DFT results

ferroelectric NaNO2 / AM05 (remark: without LO-TO splitting) / highest zone-center phonon: 1347 cm-1 [experimental value: highest zone-centre phonon 1327 cm⁻¹ (powder, Raman)]
SrCrCoPdP3 (Pc) / r²SCAN / magnetic moment: 0.00 μB/atom
Hf3NbCo8 (R3m) / r²SCAN / volume: 13.5 Å³/atom
MgTi2O2(PO4)2 (P21/c), Li_Mg / r²SCAN with HSE06 band edges (remark: further charges may be stable) / unpaired electrons (charge 0): 1 / unpaired electrons (charge -1): 0.00
SrTaF7 (P21/m), conduction electrons / HSE06 with spin–orbit coupling (remark: The electrons are so heavy that they may hop rather than move in bands, which the calculation assumes) / highest power factor over relaxation time (300 K): 4.4 ×10¹⁰ W/(m K² s) / highest power factor over relaxation time (600 K): 3.3 ×10¹⁰ W/(m K² s) / highest power factor over relaxation time (900 K): 2.5 ×10¹⁰ W/(m K² s)
Al2CO (P-4m2) / r²SCAN / mean on site force constant (Al): 286 N/m / mean on site force constant (C): 376 N/m / mean on site force constant (O): 188 N/m
Na3Ga(HPO4)(PO4)(OH) (C2/m) / r²SCAN shifted to the HSE06 gap / refractive index at long wavelengths: 1.55 / electronic permittivity: 2.39 / refractive index at 589 nm: 1.56 / birefringence at long wavelengths: 0.024 / birefringence at 589 nm: 0.025 / Abbe number: 77
LuCuSi (P63/mmc) / HSE / formation energy: -0.69 eV/atom
VMn2Ru3 (P4/mmm) / r²SCAN / absorption of a small sphere in water (400 to 700 nm): 7.7 μm²/μm³ / absorption of a small sphere in water (700 to 1350 nm): 2.9 μm²/μm³
platinum manganese (110)/zirconium disilicide (021) / r²SCAN+rVV10 / work of separation: 3.36 J/m² / shortest distance across: 2.31 Å / contact potential: -0.409 eV
baddeleyite (ZrO2), (Hf_Zr–Cl_O) defect complex / HSE (remark: Cl_O–Hf_Zr(+3) has rearranged away from the named sites; the host may rearrange around Cl_O–Hf_Zr(+3); shallow levels aren't counted) / highest stable charge: 3 e
InNbTeO5(TeO3) (Pca21) / r²SCAN / quadrupole coupling size (Nb): 61.0 MHz / highest NQR line (Nb): 9.95 MHz